Cl at the S position in triclinic MgMo3S4 in P-1 (site 2i at 0.21 0.67 0.2) was studied in DD-RSH-CAM, where its transition level ε(+/-) measured from the VBM equals 1.62 eV and its transition level ε(+/-) measured down from the CBM equals 0.26 eV. Within r²SCAN, hexagonal Ti3Mo3Ge2Si in P-62m is found to have an atomic volume of 15.4 Å^3/atom. the cubic ZrO2 (110)/Cu (110) interface was studied in r2SCAN+rVV10 (remark: it rests on a soft mode; this method missed its lab check), where its total (electronic + ionic) out-of-plane dielectric constant of the film equals 36.5. Within r2SCAN+SOC, Ta6CrOsRu4 in Immm (at 6 GPa) is found to have a calculated energy band gap of 0.00 eV. Within r2SCAN shifted to the HSE06 gap, Ba2Au2HgH6 in C2/m is found to have a RI at 589 nm (along b) of 2.91, a refractive index at 589 nm for light polarized nearly perpendicular to the ab plane of 3.07 and a principal refractive index at 589 nm (9° from a) of 4.42. The Mössbauer hyperfine parameters of 193Ir in monoclinic Zr4Ir3Pd in Pm was studied in r²SCAN, where its average Mössbauer isomer shift (IS) referenced to iridium metal equals 1.96 mm/s. amorphous Se0.75S0.16Ge0.09 was studied in r2SCAN+rVV10 (remark: a learned potential made the glass; its conductivities tend to be high), where its Cahill-Watson-Pohl minimum thermal conductivity at T = 300 K equals 0.24 W/mK, its κ_min (Cahill-Pohl, high-T limit) equals 0.25 W/mK, its longitudinal sound velocity equals 2.07 km/s and its transverse elastic wave velocity equals 1.10 km/s. Within r²SCAN, tetragonal Ba2ZnGa3Al4 in P-4m2 is found to have a colour parameter L* of 81, an a* (CIELAB colour) of 0.00, a colour coordinate b* of -2 and a colour coordinate C* (CIELAB) of 3. Within r²SCAN, monoclinic K2CuSi4O10 in P21/m is found to have a magnetic moment per atom of 0.00 μB/atom. tetragonal In2S3 in I41md was studied in r2SCAN+rVV10, where its bulk modulus −V(∂P/∂V) equals 21.3 GPa. Measurements on In2S3 (I41/amd) find a bulk modulus of 57 GPa (powder, 300 K, synchrotron X-ray diffraction in a diamond anvil cell). Within Hartree-Fock, InSiTe2S in C2 (at 2 GPa) is found to have a calculated lowest direct band-gap energy E_dir of 6.780 eV. tetragonal ordered Ta0.2Nb0.8 in I4/m was studied in r²SCAN (remark: metallic, and in good metals electrons carry most of the heat), where its bulk-to-shear modulus ratio equals 5.23, its v_l equals 4.72 km/s, its transverse elastic wave velocity v_t equals 1.84 km/s, its average sound velocity equals 2.09 km/s, its Debye temperature T_D equals 237 K and its glass limit of κ_lat equals 0.68 W/mK. As measured, Ta0.2Nb0.8 (alloy, Im-3m) has a Debye temperature of 257 K (calorimetric, low-temperature specific heat). Within r²SCAN, monoclinic Zr6As2O in C2/m is found to have a G of 67.2 GPa, a Young's modulus E of 174 GPa, a Poisson ratio of 0.29, a theoretical density of 7.11 g/cm^3, a bulk modulus −V(∂P/∂V) of 141 GPa and an elastic anisotropy index Aᵁ of 0.38. monoclinic C4H14Cl2NO8Sm in P21 was studied in r2SCAN and r2SCAN+rVV10, where its highest polar longitudinal optical phonon frequency equals 3597 1/cm. Within PBEsol, tetragonal CaNiGa in P4/nmm is found to have a G of 27 GPa and a Young's modulus E of 69 GPa. PbCuP2O7 in P21/c was studied in r2SCAN+U, where its EFG V_zz (Pb) equals -10.5 ×10²¹ V/m², its lead electric field gradient (EFG) asymmetry parameter equals 0.24, its EFG V_zz (Cu) equals -18.5 ×10²¹ V/m², its copper electric field gradient (EFG) asymmetry parameter equals 0.06, its magnitude of the Cu quadrupole coupling constant equals 98.6 MHz and its highest ν_NQR(Cu) equals 49.4 MHz. Sr5Si3 on Si(110), with segregated Pt was studied in r²SCAN, where its interface energy equals -0.29 J/m2. orthorhombic Rb2MnSe3 in Cmcm was studied in r2SCAN with spin–orbit coupling, where its orbital magnetic moment of manganese with spins along c equals 0.051 μ_B. cubic Tl6MgBr8 in Fm-3m was studied in r2SCAN+rVV10, where its minimum Mg–Br interatomic distance equals 2.72 angstrom and its minimum Tl–Br interatomic distance equals 3.26 angstrom. P-type carriers in tetragonal TbIrSi3 in I4mm was studied in HSE06, where its Seebeck coefficient (1e+18 cm⁻³ doping, 300 K) equals 3 uV/K, its Seebeck coefficient (1e+19 cm⁻³ doping, 300 K) equals 3 uV/K, its Seebeck coefficient (1e+20 cm⁻³ doping, 300 K) equals 3 uV/K and its Seebeck coefficient (1e+21 cm⁻³ doping, 300 K) equals 2 uV/K. Electrons in MgCdGe2As4 in I-4 was studied in r2SCAN with spin–orbit coupling, where its highest power factor normalised by the relaxation time at 300 K equals 5.8 ×10¹⁰ W/(m K² s), its highest power factor normalised by the relaxation time at 600 K equals 23 ×10¹⁰ W/(m K² s) and its highest power factor normalised by the relaxation time at 900 K equals 48 ×10¹⁰ W/(m K² s). Ti at the Si position in tetragonal SiS2 was studied in r2SCAN with HSE06 band edges, where its E_ZPL (hole capture, initial charge -1) equals 2.84 eV, its reorganisation energy λ for hole capture by a centre of charge -1 equals 0.32 eV, its avg. phonon energy (h⁺ capture at q = -1) equals 54 meV, its lower limit of the Huang-Rhys parameter for hole capture at q = -1 equals 5.9, its classical nonradiative hole-trapping barrier (defect charge -1 before capture) equals 5.02 eV and its vertical emission energy for radiative hole capture by the -1 state equals 2.53 eV. tetragonal Co3Si5 in I4/m was studied in r²SCAN (remark: the magnetic order is undecided), where its magnetic moment per atom equals 0.04 μB/atom. monoclinic Cd2P3I in C2/c was studied in r²SCAN, where its highest polar longitudinal optical phonon frequency equals 438 1/cm.